First-principles data

formula & space group & case & functional & remark & result \\
\hline
NaInSe2 & R-3m & - & r2SCAN+SOC & - & undoped Seebeck coefficient (900 K) -428 μV/K \\
Na2LiHgF6 & P1 & - & r²SCAN & - & site moments (Hg) 0.33 μB \\
CeFeH5 & Immm & - & r²SCAN & - & magnetisation 0.076 T; spin polarisation at Fermi level 79 % \\
RhSF & P21/c & - & r²SCAN & - & elastic constant (C46) -9.4 GPa \\
Ag2Cd2P3S9 & C2/m & - & a hybrid's calculation of manganese's light (HSE06 ΔSCF on r2SCAN+U's structure, scaled to measurement) & - & energy of Mn²⁺'s emission 1.39 eV \\
Sr2CaMgSe4 & P2/m & - & r2SCAN+rVV10 & - & mean Bader basin volume (Sr) 18.9 Å³; mean Bader basin volume (Ca) 13.6 Å³; mean Bader basin volume (Mg) 6.8 Å³; mean Bader basin volume (Se) 38.7 Å³ \\
largely disordered CuTi/amorphous HfSiO4, interfacial oxygen 4.5 nm⁻² & - & - & r²SCAN & a learned potential made the glass & work function of the parted electrode 3.806 eV \\
In7PAs6 & R3m & - & CHGNet 0.3.0 (machine-learned potential) & - & volume 29 Å³ per atom \\
CuAsSe & P-3m1 & - & r²SCAN & - & quadrupole coupling size (As) 126 MHz; highest NQR line (As) 62.9 MHz; field gradient Vzz (Se) 41.8 ×10²¹ V/m²; field gradient's asymmetry (Se) 0.00 \\
Ba4AsPO & Cmcm & n-type carriers & HSE06+SOC & - & Seebeck coefficient at 900 K (doping 1e+18 per cm³) -500 μV/K; Seebeck coefficient at 900 K (doping 1e+19 per cm³) -306 μV/K; Seebeck coefficient at 900 K (doping 1e+20 per cm³) -134 μV/K \\
Cs3ReO5 & Cmcm & n-type carriers & HSE06+SOC & - & highest power factor over relaxation time (300 K) 6.5 ×10¹⁰ W/(m K² s); highest power factor over relaxation time (600 K) 7.8 ×10¹⁰ W/(m K² s); highest power factor over relaxation time (900 K) 7.2 ×10¹⁰ W/(m K² s) \\
HgVSeS & R3m & - & HSE06 & - & calculated band gap 0.0 eV \\